Measurements on BaGe3 (I4/mmm) find a Sommerfeld coefficient of 6.32 mJ/(mol K²) (from the heat capacity, on a polycrystal). Within DFT-r2SCAN, tI32-BaGe₃ is found to have an energy above hull of 142 meV/atom, a cohesive energy of 3.75 eV/atom, a states at Fermi level of 0.39 per eV per atom, an unenhanced Sommerfeld coefficient of 3.72 mJ/(mol K²) and a density of 5.99 g/cm³.
Sr8Sb5Te in I-4 was studied in r²SCAN+rVV10, where its energy above hull equals 0.0 meV/atom, its cohesive energy equals 3.66 eV/atom, its states at Fermi level equals 0.53 per eV per atom, its unenhanced Sommerfeld coefficient equals 17.4 mJ/(mol K²), its density equals 4.86 g/cm³ and its formation energy with spin-orbit coupling equals -1.378 eV/atom.